DFT results

DFT-r2SCAN gives triclinic Ca2AgO3 (P-1) a modulus of rigidity (G) of 53 GPa and a Young's modulus of 136 GPa. DFT-r2SCAN predicts that rhombohedral Y3InO6 (R-3) has a bulk modulus B0 of 153 GPa. DFT-r2SCAN gives rhombohedral calcium titanium oxide (CaTiO3) (R3c) a theoretical direct gap Eg^dir of 3.31 eV. In experiments on CaTiO3 (orthorhombic perovskite, Pnma), the smallest direct gap is 3.5 eV (Gamma-Gamma, approximate). DFT-r2SCAN predicts that Sr3AuGa3Ge2 (P-62m) has a magnitude of e²qQ/h at the Ga site of 17.7 MHz, a highest ν_NQR(Ga) of 8.86 MHz, a Vzz(Ge) of -19.2 ×10²¹ V/m², a (Vxx − Vyy)/Vzz at the Ge site of 0.00, a magnitude of e²qQ/h at the Ge site of 91.1 MHz and a highest ν_NQR(Ge) of 15.2 MHz. r2SCAN+rVV10 and r2SCAN predicts that tetragonal Cd4TeSeS2 (I-42m) has a Fröhlich α (electrons) of 0.407, an electron polaron binding energy Ep of 12 meV, an electron-polaron mass m_pol of 0.12 m0, a hole polaron coupling constant (Froehlich alpha) of 0.931 and a hole polaron binding energy of 28 meV. DFT-r2SCAN gives monoclinic CaAu2(SO4)4 (C2/m) a theoretical band gap of 2.32 eV. r2SCAN+rVV10 gives a tetragonal YSi2 (001)/cubic LaPd3 (100) junction a work of separation (WoS) of 3.99 J m⁻², a shortest film–substrate distance of 2.27 Å and a work function difference (YSi2 minus LaPd3) of -0.319 eV. DFT-r2SCAN predicts that cubic HfNiIrGa (F-43m) has a color coordinate L* of 70, a CIELAB a* of 5, a CIELAB b* (+ yellow, − blue) of -2 and a C* (CIELAB color) of 6. GW (G0W0 from r2SCAN) gives B3 magnesium telluride (on the lattice of MnTe) a theoretical Eg^dir of 4.227 eV. As measured, unstrained MgTe (F-43m) has a band gap of 3.6 eV. DFT-r2SCAN predicts that orthorhombic Ca2Au9Ga3 (C222) has a Ca 3d projected DOS at the Fermi level (states/eV per Ca atom) of 0.33, an Au 5d projected DOS at the Fermi level (states/eV per Au atom) of 0.068, a Ga 4s projected DOS at the Fermi level (states/eV per Ga atom) of 0.071 and a Ga 4p projected DOS at the Fermi level (states/eV per Ga atom) of 0.35. DFT-r2SCAN predicts that orthorhombic VCo2Pt2 (Cmcm) has a V-site μ_spin magnitude (incl. SOC) of 1.24 μ_B, a Co-site μ_spin magnitude (incl. SOC) of 1.83 μ_B and a net spin magnetisation including spin-orbit coupling of 2.23 μB per formula unit. DFT-r2SCAN predicts that tetragonal CaLa2YIr (P4/mmm) has a Vzz(Y) of -15.6 ×10²¹ V/m² and a (Vxx − Vyy)/Vzz at the Y site of 0.00. HSE06 with r2SCAN's spin-orbit shift predicts that InOBr on GaS has a theoretical band gap of GaS of 3.30 eV and a theoretical band gap of InOBr of 3.65 eV. r2SCAN+rVV10 gives monoclinic C4H14Cl2N2OV (C2/c) a formation energy of -0.53 eV atom⁻¹. r2SCAN with spin–orbit coupling gives triclinic ZnGa2TeSe3 (P1) a relaxation-time-normalized electrical conductivity of the undoped crystal at 900 K of 0.00017 ×10¹⁸ per Ω m s. r2SCAN shifted to the HSE06 gap predicts that cubic CaCd3F8 (Pm-3m) has an absorption threshold for vertical transitions at α = 10 μm⁻¹ of 6.94 eV, a direct optical absorption coefficient α at λ = 589 nm of 0.00 per μm and an ideal solar cell efficiency η (thickness L = 0.5 μm, direct absorption) of 0.0 %. DFT-r2SCAN predicts that Zr2Co3Cu (P63/mmc) has a m(Zr) of -0.33 μ_B and a m(Co) of 1.62 μ_B. DFT-r2SCAN predicts that tetragonal NbNi2 (I4/mmm) has a modulus of rigidity (G) of 72.4 GPa, a Young's modulus of 196 GPa, a ν of 0.35, a density of 8.96 g cm⁻³, a bulk modulus of 217 GPa and an elastic anisotropy index Aᵁ of 1.9. DFT-r2SCAN gives LuGa3C3 (Cc) a volume of 13.2 Å³ per atom. DFT-r2SCAN predicts that orthorhombic NdPt (Cmcm) has a reflectance trough wavelength of 700 nm and a reflectance at the dip of 38 %. r2SCAN+rVV10 predicts that K3LuAs2 (Ibam) has an electron effective mass m* of 0.35 m0. r2SCAN+U predicts that monoclinic sodium manganese silicate (Na2MnSiO4) (Pc) has a pressure coefficient of the band gap dE_g/dP of 22.4 meV/GPa, a theoretical V(dE_g/dV) of -1.76 eV, a theoretical volume deformation potential of the minimum direct band gap of -1.47 eV, a d ln μ/d ln V of the magnetic moment μ of 0.02 and a bulk modulus of 78.3 GPa. r2SCAN+U gives monoclinic Rb2Cu3CoF12 (C2/m) a Co–F nearest-neighbor distance of 1.83 Å, a Cu–F nearest-neighbor distance of 1.89 Å and a Rb–F nearest-neighbor distance of 2.91 Å. r2SCAN+U+rVV10 predicts that monoclinic Cu2AlBr6 (C2/m) has a 3d orbital population per Cu atom (occupied states) of 9.7, an occupied Cu 3d band centre relative to the VBM of -2.43 eV, a 3p orbital population per Al atom (occupied states) of 1.5, a 4p orbital population per Br atom (occupied states) of 5.4 and an occupied Br 4p band centre relative to the VBM of -2.28 eV.